composition, source, unit cell volume
"C8H8N2S (P-1, Z = 2, 298 K, diffraction)", measured, "405.1 Å³, or 10.66 Å³ per atom"
"Cs2Te5 (Cmcm, Z = 4)", measured, "1168 Å³, or 41.71 Å³ per atom"
"Sr2FeReO6 (double perovskite, I4/m, 20 atoms per cell)", measured, "243.3 Å³, or 12.16 Å³ per atom"
"InAs (cubic, F-43m, Z = 4)", measured, "222.3 Å³, or 27.79 Å³ per atom"
"C5H6ON2Se (P21/c, 60 atoms per cell, 120 K, diffraction)", measured, "620.7 Å³, or 10.35 Å³ per atom"
"TbNb6Sn6 (P6/mmm, 13 atoms per cell, 293 K, diffraction)", measured, "274.5 Å³, or 21.12 Å³ per atom"
"BaS (Fm-3m, Z = 4, diffraction)", measured, "260.6 Å³, or 32.58 Å³ per atom"
"MnInNi2 (Fm-3m, Z = 4)", measured, "223.4 Å³, or 13.96 Å³ per atom"
"LaFeSiH (tetragonal, P4/nmm, 8 atoms per cell, 5 K, synchrotron x-ray powder diffraction)", measured, "129.3 Å³, or 16.16 Å³ per atom"
"Fe2SiO4 (olivine, Pnma, 28 atoms per cell, 300 K, Pbnm setting, neutron powder diffraction)", measured, "307.7 Å³, or 10.99 Å³ per atom"
"BaTiO3 (tetragonal perovskite (E2_1), P4mm, Z = 1)", measured, "64.48 Å³, or 12.90 Å³ per atom"
"Na2Te (antifluorite, Fm-3m, 12 atoms per cell)", measured, "391.3 Å³, or 32.60 Å³ per atom"
"CaB6 (CaB6 type, Pm-3m, Z = 1)", measured, "70.84 Å³, or 10.12 Å³ per atom"
"K3IO (Pm-3m, 5 atoms per cell, diffraction)", measured, "147.4 Å³, or 29.49 Å³ per atom"
"TiPdGe (P-62m, Z = 3, X-ray diffraction)", measured, "139.7 Å³, or 15.52 Å³ per atom"
"NaZr2FeF11 (C2/m, 30 atoms per cell, 293 K, diffraction)", measured, "425.1 Å³, or 14.17 Å³ per atom"